Simulation summary

r2SCAN+U+rVV10 run on monoclinic ScWO4 (space group P2/c) finished: formation energy from the elements = -2.90 eV atom⁻¹
r2SCAN+rVV10 run on triclinic C30H28N6NiO4S2 (space group P-1) finished: hole effective mass mh* at 4° from [010] = 9.0 m_e
r2SCAN meta-GGA run on BaNbS3 (space group Pm-3m) finished: density = 4.67 g/cc, E_compound − E_competing phases = 59 meV/atom, cohesive energy = 5.17 eV atom⁻¹, DOS at EF = 0.28 per eV per atom
HSE06 hybrid DFT run on rhombohedral CuGePS (space group R3m), shear strain of +1.12% between the [1-100] and [11-20] directions (remark: doubtful) finished: calculated direct band gap = 0.627 eV
r2SCAN meta-GGA run on hexagonal BiInO2 (space group P63/mmc), (10-11) slab, outermost layer a half-occupied layer of In, subsurface O finished: average surface stress (fxx + fyy)/2 (positive in tension) = 1.2 N/m
r2SCAN+rVV10 run on monoclinic Ba2P7Cl (space group P21/m) finished: stiffness matrix element C44 = 15.2 GPa, stiffness matrix element C55 = 22.8 GPa, stiffness matrix element C66 = 16.2 GPa, stiffness matrix element C15 = -4.5 GPa, stiffness matrix element C25 = -0.3 GPa, stiffness matrix element C35 = -0.7 GPa
r2SCAN meta-GGA run on SmEuCuS3 (space group Pnma) finished: average QTAIM charge of Sm = 1.89 e, average QTAIM charge of Eu = 1.53 e, average QTAIM charge of Cu = 0.39 e, average QTAIM charge of S = -1.27 e
r2SCAN+rVV10 run on SnO/MgAl2Se4 vdW heterojunction finished: interlayer binding energy = 9.89 meV/Å², interlayer distance d = 4.00 Å, interlayer dipole step = 0.0560 eV
HSE06 hybrid DFT run on monoclinic Pm4N2S3 (space group C2/m) (remark: 4f levels left out) finished: calculated lowest direct bandgap = 2.13 eV
r2SCAN+U shifted to the HSE06 gap run on Li2FeO2 (space group C2/m) finished: direct-transition absorption onset at α = 1 × 10⁴ cm⁻¹ = 4.10 eV, calculated blueshift of the absorption onset from the bandgap = 0.83 eV, direct-transition absorption onset at α = 10 × 10⁴ cm⁻¹ = 4.96 eV, coefficient of direct absorption for 589 nm light = 0.00 per μm, limiting efficiency of a 0.5-micrometre-thick solar cell based on the direct absorption spectrum = 0.3 %
RPA@r2SCAN run on wurtzite aluminum nitride finished: formation energy from the elements = -1.61 eV atom⁻¹ [measured: formation enthalpy = -318 kJ/mol (hexagonal, 298.15 K)]
r2SCAN+rVV10 run on orthorhombic LiPaSnSe4 (space group Imma) finished: hull distance = 42 meV/atom, cohesive energy = 4.42 eV atom⁻¹, density = 5.52 g/cc, SOC-corrected formation energy = -1.174 eV atom⁻¹
r2SCAN meta-GGA run on monoclinic Ba2MnO3 (space group C2/c) finished: maximum local magnetic moment = 3.60 μ_B, saturation magnetisation μ_0M_s = 0.00 T, energy advantage of parallel spin alignment over the best alternative arrangement = -182 meV per magnetic atom
HSEsol run on tetragonal Ca8SnGeP2 (space group I4/mmm) finished: lowest optical phonon frequency at Γ (imaginary shown as negative) = 77.70 cm^-1
r2SCAN meta-GGA run on B2 ScAl (space group Pm-3m) finished: unscreened Drude ħω_p = 3.66 eV, lowest bulk plasmon energy = 14.55 eV, plasmonic figure of merit −ε′/ε″ at 633 nm = 0.04, total solar absorptance of an opaque surface = 44 %, visible light transmission (VLT) through a 10 nm film = 17 %, ⟨ε2^inter⟩ (800–2500 nm) = 18
r2SCAN meta-GGA run on Ni3Pt0.5Al0.5 (space group Pm-3m), random alloy finished: enthalpy of mixing = 32.9 meV/atom, regular-solution interaction parameter = 0.526 eV per shared site, net spin magnetization = 0.43 Bohr magnetons per atom, density = 10.41 g/cc, relative volume of mixing ΔV_mix/V_Vegard = 0.2 %
r2SCAN+rVV10 with HSE06 band edges run on orthorhombic Sr2TbAlSe5 (space group Cmc21), Co replacing Al finished: emission FWHM at 300 K for electron capture in charge state 0 = 0.33 eV
r2SCAN meta-GGA run on orthorhombic Si5O4N4 (space group Pmn21), (110) slab finished: surface formation energy = 2.20 J/m²
r2SCAN+rVV10 run on Cs2SrThSe4 (space group P2/m) finished: calculated lowest direct energy gap with spin–orbit effects = 2.15 eV
r2SCAN meta-GGA run on tetragonal Ru4Rh5 (space group I4/mmm) finished: shear modulus of elasticity = 189 GPa, Young's modulus = 469 GPa
HSE06 with spin-orbit coupling where it matters, averaged at 300 K, over all directions run on tetragonal TlInGa2Se4 (space group I422) finished: average effective mass of holes with the HSE06 hybrid functional = 0.54 m_e
r2SCAN+U run on KMoO(P2O7) (space group P21/c) finished: volume per atom = 14.4 A^3/atom [measured: volume = 14.26 Å³/atom (diffraction)]
r2SCAN with HSE06 band edges run on double perovskite Ca2ScSbO6, Sb-site vacancy (remark: further charges may be stable) finished: ZPL (e⁻ capture at q = -1) = 3.18 eV, relaxation energy E_rel (electron capture, initial charge -1) = 3.08 eV, average phonon energy ⟨ħω⟩ for electron trapping at a defect of charge -1 = 47 meV, lower bound on the Huang–Rhys factor S for electron capture in charge state -1 = 66.1, classical energy barrier to non-radiative electron capture by the defect in charge state -1 = 0.00 eV
HSE06 hybrid DFT run on orthorhombic Ba2ScBiTi2O9 (space group Cmmm) finished: formation energy from the elements = -2.92 eV atom⁻¹